Benchmark for hematite (Fe2O3)

Lattice constant c
- calculated, r²SCAN+rVV10: 13.71 Å
- calculated, optB86b-vdW: 13.73 Å
- calculated, DFT-PBE: 13.87 Å
- calculated, revPBE+D3: 13.82 Å
- calculated, vdW-DF2: 14.13 Å
- calculated, r²SCAN+U: 13.79 Å
- calculated, DFT-PBEsol: 13.64 Å
- calculated, DFT (LDA): 13.08 Å
- calculated, PBE0: 13.75 Å
- calculated, r²SCAN0: 13.68 Å
- calculated, B3LYP: 13.9 Å
- calculated, DFT-HSE06: 13.75 Å
- calculated, DFT-r2SCAN: 13.77 Å
- calculated, rev-vdW-DF2: 13.74 Å
- expt.: 13.77 Å (alpha-Fe2O3 hematite (corundum type))
- expt.: 13.824 Å (hematite, powder XRD Rietveld)

Cohesive energy
- calculated, r²SCAN+rVV10: 5.41 eV/atom
- calculated, the RPA on formation and cohesion (on r²SCAN's orbitals): 4.86 eV/atom
- calculated, DFT-r2SCAN: 5.26 eV/atom
- calculated, DFT-PBE: 4.86 eV/atom
- expt.: 2404.3 kJ/mol, or 4.9838 eV per atom (298 K)
- expt.: 2403.8 kJ/mol, or 4.9827 eV per atom (atomization enthalpy from thermochemical formation enthalpies)
- expt.: 4.98 eV per atom

Band gap
- calculated, BEEF-vdW: 0.79 eV
- calculated, DFT-PBEsol: 0.34 eV
- calculated, DFT (LDA): 0.00 eV
- calculated, r²SCAN0: 4.90 eV
- calculated, BLYP: 0.55 eV
- calculated, GW (G0W0@r²SCAN): 2.34 eV
- calculated, HSE06+D3: 3.42 eV
- calculated, revPBE: 0.69 eV
- calculated, DFT-HSE06: 3.42 eV
- calculated, DFT-r2SCAN: 1.52 eV
- calculated, HSEsol: 2.22 eV
- calculated, MS-B86bl: 0.00 eV
- calculated, r²SCAN+rVV10: 1.50 eV
- calculated, PBE0: 4.18 eV
- expt.: 2.2 eV (hematite)
- expt.: 2.1 eV (α, corundum type)
- expt.: 2.0 eV (hematite (corundum type), literature experiment)

Lattice thermal conductivity at 300 K
- calculated, r²SCAN+U: 14 W/(m K)
- expt.: 15 W/(m K) (thermal conductivity, 298 K)
- expt.: 11.3 W/(m K) (thermal conductivity, hematite, 298 K, natural)

C44
- calculated, DFT-PBEsol: 70.9 GPa
- calculated, HSE06+D3: 92.7 GPa
- calculated, DFT (LDA): 172 GPa
- calculated, r²SCAN+U: 89.3 GPa
- calculated, RPBE: 53.4 GPa
- calculated, vdW-DF-cx: 72.5 GPa
- calculated, DFT-HSE06: 88.4 GPa
- calculated, vdW-DF2: 51 GPa
- calculated, PBE0: 88.3 GPa
- calculated, DFT-PBE: 60.8 GPa
- calculated, vdW-DF3-opt2: 70 GPa
- calculated, DFT-r2SCAN: 81.3 GPa
- calculated, BEEF-vdW: 59.2 GPa
- calculated, B3LYP: 75.6 GPa
- expt.: 85.3 GPa
- expt.: 85 GPa (hematite, single crystal, 298 K, sample quality questionable)

Net moment
- calculated, PBE+U: 0 μB/atom
- calculated, DFT-r2SCAN: 0 μB/atom
- calculated, DFT-HSE06: 0 μB/atom
- calculated, r²SCAN+rVV10: 0 μB/atom
- calculated, DFT-PBE: 0 μB/atom
- calculated, r²SCAN+U+rVV10: 0 μB/atom
- calculated, AM05: 1.45 μB/atom
- calculated, HSEsol: 2 μB/atom
- calculated, DFT (LDA): 1.364 μB/atom
- calculated, DFT-PBEsol: 0 μB/atom
- calculated, PBE0: 0 μB/atom
- calculated, HSE03: 0 μB/atom
- calculated, PBEsol+SOC: 1.44 μB/atom
- calculated, MS2: 0.4 μB/atom
- expt.: 0.002 μB (saturation moment per atom, α (hematite), in a saturating field, along perpendicular to [111], weak ferromagnetic moment of canted antiferromagnet)

Young's modulus
- calculated, PBE+D3: 189 GPa
- calculated, r²SCAN+D3: 233 GPa
- calculated, DFT-PBE: 181 GPa
- calculated, B3LYP: 224 GPa
- calculated, PBE0: 247 GPa
- calculated, DFT (LDA): 330 GPa
- calculated, RPBE: 166 GPa
- calculated, BLYP: 164 GPa
- calculated, DFT-PBEsol: 198 GPa
- calculated, AM05: 196 GPa
- calculated, r²SCAN+U+rVV10: 247 GPa
- calculated, DFT-HSE06: 247 GPa
- calculated, r²SCAN+U: 243 GPa
- calculated, DFT-r2SCAN: 230 GPa
- expt.: 200 GPa (hematite, approximate)

Volume
- calculated, r²SCAN+U: 10.14 Å³/atom
- calculated, r²SCAN+U, at 300 K with vibrations: 10.25 Å³/atom
- calculated, DFT-HSE06: 10.03 Å³/atom
- calculated, DFT (LDA): 8.16 Å³/atom
- calculated, DFT-r2SCAN: 9.96 Å³/atom
- calculated, PBE0: 10.03 Å³/atom
- calculated, MACE-MPA-0 (machine-learned potential): 10.91 Å³/atom
- calculated, rev-vdW-DF2: 9.81 Å³/atom
- calculated, r²SCAN+D4: 9.89 Å³/atom
- calculated, rVV10: 10.13 Å³/atom
- calculated, DFT-PBE: 10.17 Å³/atom
- calculated, AM05: 9.55 Å³/atom
- calculated, LAK: 10.26 Å³/atom
- calculated, DFT-PBEsol: 9.53 Å³/atom
- expt.: 10.04 Å³/atom (diffraction)

Bulk modulus
- calculated, B3LYP: 203 GPa
- calculated, DFT-r2SCAN: 211 GPa
- calculated, r²SCAN+U: 215 GPa
- calculated, r²SCANh: 223 GPa
- calculated, rVV10: 169 GPa
- calculated, DFT-PBE: 171 GPa
- calculated, DFT (LDA): 306 GPa
- calculated, DFT-PBEsol: 174 GPa
- calculated, PBE0: 221 GPa
- calculated, RPBE: 160 GPa
- calculated, r²SCAN0: 238 GPa
- calculated, DFT-HSE06: 220 GPa
- calculated, optB86b-vdW: 177 GPa
- calculated, vdW-DF2: 153 GPa
- expt.: 206.6 GPa (adiabatic)

Heat capacity at 300 K
- calculated, r²SCAN, quasi-harmonic to first order, at constant pressure, with the electrons' part, if any: 98.5 J/(K mol Fe2O3)
- expt.: 104 J/(mol K) (heat capacity, hematite, 298 K)